According to PBEsol, Ba₂GeHg (Fm3̄m) has a softest optical mode frequency at q = 0 (negative if unstable) of 52.57 cm-1, a mean linear thermal expansivity at 300 K of 15.42 ppm/K, a mean Gruneisen parameter ⟨γ⟩ (300 K) of 1.203, a heat capacity C_p at 300 K of 101.12 J/(mol K) and an entropy at 298.15 K of 220.76 J/(mol K).
At the r²SCAN level, IrMgRhSc (F4̄3m) shows a softest optical mode frequency at q = 0 (negative if unstable) of 149.9 cm-1, a mean linear thermal expansivity at 300 K of 9.061 ppm/K, a mean Gruneisen parameter ⟨γ⟩ (300 K) of 1.708, a heat capacity C_p at 300 K of 94.36 J/(mol K) and an entropy at 298.15 K of 122.88 J/(mol K).
At the PET-OMAD-S (machine-learned potential) level, PtRh (Pmmn) shows a softest optical mode frequency at q = 0 (negative if unstable) of 103.0 cm-1, a mean linear thermal expansivity at 300 K of 8.932 ppm/K, a mean Gruneisen parameter ⟨γ⟩ (300 K) of 2.682, a heat capacity C_p at 300 K of 48.58 J/(mol K) and an entropy at 298.15 K of 68.54 J/(mol K).
At the PET-OMAD-S (machine-learned potential) level, CuPd (P6̄m2) shows a softest optical mode frequency at q = 0 (negative if unstable) of 111.3 cm-1, a mean linear thermal expansivity at 300 K of 13.01 ppm/K, a linear thermal expansion coefficient perpendicular to the c axis at 300 K of 12.54 ppm/K, a c-axis coefficient of thermal expansion (CTE) at 300 K of 13.95 ppm/K, a mean Gruneisen parameter ⟨γ⟩ (300 K) of 2.268 and a heat capacity C_p at 300 K of 48.72 J/(mol K).
According to r²SCAN, AlOSc₃ (Pm3̄m) has a softest optical mode frequency at q = 0 (negative if unstable) of 230.0 cm-1, a mean linear thermal expansivity at 300 K of 10.27 ppm/K, a mean Gruneisen parameter ⟨γ⟩ (300 K) of 1.536, a heat capacity C_p at 300 K of 112.35 J/(mol K) and an entropy at 298.15 K of 120.55 J/(mol K).
At the PET-OMAD-S (machine-learned potential) level, AlNb (P6₃/mmc) shows a softest optical mode frequency at q = 0 (negative if unstable) of 101.0 cm-1, a mean linear thermal expansivity at 300 K of 9.230 ppm/K, a linear thermal expansion coefficient perpendicular to the c axis at 300 K of 9.026 ppm/K, a c-axis coefficient of thermal expansion (CTE) at 300 K of 9.639 ppm/K, a mean Gruneisen parameter ⟨γ⟩ (300 K) of 1.686 and a heat capacity C_p at 300 K of 46.36 J/(mol K).
At the PBEsol level, CaMg₂Sb₂ (P3̄m1) (external pressure of 2 GPa) shows a softest optical mode frequency at q = 0 (negative if unstable) of 81.89 cm-1, a mean linear thermal expansivity at 300 K of 11.79 ppm/K, a linear thermal expansion coefficient perpendicular to the c axis at 300 K of 10.12 ppm/K, a c-axis coefficient of thermal expansion (CTE) at 300 K of 15.13 ppm/K, a mean Gruneisen parameter ⟨γ⟩ (300 K) of 1.220 and a heat capacity C_p at 300 K of 119.00 J/(mol K).
According to PBEsol, CdSb₂ (Pna2₁) has a softest optical mode frequency at q = 0 (negative if unstable) of 30.12 cm-1, a mean linear thermal expansivity at 300 K of 5.685 ppm/K, a mean Gruneisen parameter ⟨γ⟩ (300 K) of 0.572, a heat capacity C_p at 300 K of 72.90 J/(mol K) and an entropy at 298.15 K of 136.86 J/(mol K).
According to PBEsol, CoNb₃ (Pm3̄n) has a softest optical mode frequency at q = 0 (negative if unstable) of 117.7 cm-1, a mean linear thermal expansivity at 300 K of 6.093 ppm/K, a mean Gruneisen parameter ⟨γ⟩ (300 K) of 1.488, a heat capacity C_p at 300 K of 97.76 J/(mol K) and an entropy at 298.15 K of 131.64 J/(mol K).
At the PBEsol level, GaAl2Sb3 (P3m1) shows a softest optical mode frequency at q = 0 (negative if unstable) of 42.68 cm-1, a mean linear thermal expansivity at 300 K of 4.504 ppm/K, a linear thermal expansion coefficient perpendicular to the c axis at 300 K of 4.347 ppm/K, a c-axis coefficient of thermal expansion (CTE) at 300 K of 4.817 ppm/K, a mean Gruneisen parameter ⟨γ⟩ (300 K) of 0.543 and a heat capacity C_p at 300 K of 138.96 J/(mol K).
According to r²SCAN, Ba₂O₆SeSr (Fm3̄m) has a softest optical mode frequency at q = 0 (negative if unstable) of 57.79 cm-1, a mean linear thermal expansivity at 300 K of 10.52 ppm/K, a mean Gruneisen parameter ⟨γ⟩ (300 K) of 1.657, a heat capacity C_p at 300 K of 202.0 J/(mol K) and an entropy at 298.15 K of 242.0 J/(mol K).
At the PBEsol level, Hf₃O₈Zr (P2/m) shows a softest optical mode frequency at q = 0 (negative if unstable) of 79.47 cm-1, a mean electronic dielectric constant ε_∞ of 4.829, a mean linear thermal expansivity at 300 K of 2.259 ppm/K, a mean Gruneisen parameter ⟨γ⟩ (300 K) of 0.579, a heat capacity C_p at 300 K of 232.1 J/(mol K) and an entropy at 298.15 K of 247.9 J/(mol K).
At the LDA level, strontium monoselenide (SrSe) (P6₃/mmc) shows a softest optical mode frequency at q = 0 (negative if unstable) of 83.84 cm-1, a mean linear thermal expansivity at 300 K of 13.07 ppm/K, a linear thermal expansion coefficient perpendicular to the c axis at 300 K of 12.97 ppm/K, a c-axis coefficient of thermal expansion (CTE) at 300 K of 13.28 ppm/K, a mean Gruneisen parameter ⟨γ⟩ (300 K) of 1.384 and a heat capacity C_p at 300 K of 49.26 J/(mol K).
At the PBEsol level, C₂SiZr (P6₃mc) shows a softest optical mode frequency at q = 0 (negative if unstable) of 41.94 cm-1, a mean linear thermal expansivity at 300 K of 2.653 ppm/K, a linear thermal expansion coefficient perpendicular to the c axis at 300 K of 5.154 ppm/K, a c-axis coefficient of thermal expansion (CTE) at 300 K of -2.349 ppm/K, a mean Gruneisen parameter ⟨γ⟩ (300 K) of 0.611 and a heat capacity C_p at 300 K of 68.68 J/(mol K).
At the PET-OMAD-S (machine-learned potential) level, calcium zirconium trioxide (CaZrO3) (R3c) shows a softest optical mode frequency at q = 0 (negative if unstable) of 173.4 cm-1, a mean linear thermal expansivity at 300 K of 7.791 ppm/K, a mean Gruneisen parameter ⟨γ⟩ (300 K) of 1.315, a heat capacity C_p at 300 K of 101.40 J/(mol K) and an entropy at 298.15 K of 99.15 J/(mol K). As measured, CaZrO3 (Pnma) has a linear thermal expansion coefficient of 10.4 10⁻⁶/K (298 to 1675 K, high-temperature X-ray diffraction), a heat capacity of 23.88 cal/(mol K) (298 K) and a standard entropy of 100.08 J/(mol K) (298 K).
At the PBEsol level, stannite copper cadmium tin selenide (Cu2CdSnSe4) shows a softest optical mode frequency at q = 0 (negative if unstable) of 44.70 cm-1, a mean linear thermal expansivity at 300 K of 6.404 ppm/K, a mean Gruneisen parameter ⟨γ⟩ (300 K) of 0.731, a heat capacity C_p at 300 K of 192.08 J/(mol K) and an entropy at 298.15 K of 322.08 J/(mol K).
At the r²SCAN level, RuCuAl6 (Fm-3m) shows a softest optical mode frequency at q = 0 (negative if unstable) of 113.0 cm-1, a mean linear thermal expansivity at 300 K of 15.80 ppm/K, a mean Gruneisen parameter ⟨γ⟩ (300 K) of 2.410, a heat capacity C_p at 300 K of 187.36 J/(mol K) and an entropy at 298.15 K of 218.64 J/(mol K).
At the r²SCAN level, MgTiRhIn (F-43m) shows a softest optical mode frequency at q = 0 (negative if unstable) of 154.4 cm-1, a mean linear thermal expansivity at 300 K of 11.94 ppm/K, a mean Gruneisen parameter ⟨γ⟩ (300 K) of 2.026, a heat capacity C_p at 300 K of 94.20 J/(mol K) and an entropy at 298.15 K of 125.64 J/(mol K).
At the PBEsol level, AgIrRu₂ (Pmmm) shows a softest optical mode frequency at q = 0 (negative if unstable) of 116.7 cm-1, a mean linear thermal expansivity at 300 K of 8.195 ppm/K, a mean Gruneisen parameter ⟨γ⟩ (300 K) of 2.051, a heat capacity C_p at 300 K of 99.36 J/(mol K) and an entropy at 298.15 K of 136.48 J/(mol K).
According to PBEsol, scheelite-type potassium tetraoxotechnetate(VII) (KTcO4) has a softest optical mode frequency at q = 0 (negative if unstable) of 63.75 cm-1, a mean linear thermal expansivity at 300 K of 42.71 ppm/K, a mean Gruneisen parameter ⟨γ⟩ (300 K) of 1.514, a heat capacity C_p at 300 K of 121.86 J/(mol K) and an entropy at 298.15 K of 162.24 J/(mol K). Experimentally, it has a heat capacity of 123.3 J/(mol K) (298.15 K, low-temperature calorimetry) and a standard entropy of 164.8 J/(mol K) (298.15 K, low-temperature calorimetry).
According to PBEsol, MoSi₆W₂ (C222) has a softest optical mode frequency at q = 0 (negative if unstable) of 155.9 cm-1, a mean linear thermal expansivity at 300 K of 6.870 ppm/K, a mean Gruneisen parameter ⟨γ⟩ (300 K) of 1.792, a heat capacity C_p at 300 K of 193.32 J/(mol K) and an entropy at 298.15 K of 191.70 J/(mol K).
According to PET-OMAD-S (machine-learned potential), Mg₂O₃Sr (P3̄m1) has a softest optical mode frequency at q = 0 (negative if unstable) of 129.0 cm-1, a mean linear thermal expansivity at 300 K of 12.67 ppm/K, a linear thermal expansion coefficient perpendicular to the c axis at 300 K of 7.105 ppm/K, a c-axis coefficient of thermal expansion (CTE) at 300 K of 23.80 ppm/K, a mean Gruneisen parameter ⟨γ⟩ (300 K) of 1.632 and a heat capacity C_p at 300 K of 125.76 J/(mol K).
At the PET-OMAD-S (machine-learned potential) level, TiVC2 (P-6m2) shows a softest optical mode frequency at q = 0 (negative if unstable) of 292.3 cm-1, a mean linear thermal expansivity at 300 K of 5.028 ppm/K, a linear thermal expansion coefficient perpendicular to the c axis at 300 K of 5.061 ppm/K, a c-axis coefficient of thermal expansion (CTE) at 300 K of 4.960 ppm/K, a mean Gruneisen parameter ⟨γ⟩ (300 K) of 1.286 and a heat capacity C_p at 300 K of 69.16 J/(mol K).
According to r²SCAN, O₄PbSi (P2/c) has a softest optical mode frequency at q = 0 (negative if unstable) of 100.9 cm-1, a mean linear thermal expansivity at 300 K of 5.777 ppm/K, a mean Gruneisen parameter ⟨γ⟩ (300 K) of 1.198, a heat capacity C_p at 300 K of 104.34 J/(mol K) and an entropy at 298.15 K of 94.08 J/(mol K).